CaGaN (P4/nmm); SevenNet-l3i5 (machine-learned potential); volume 16 Å³/atom [expt.: volume 16.05 Å³/atom (diffraction)]
K2PtSn2 (Cmmm, No. 65); r2SCAN+rVV10; volume 30 Å³/atom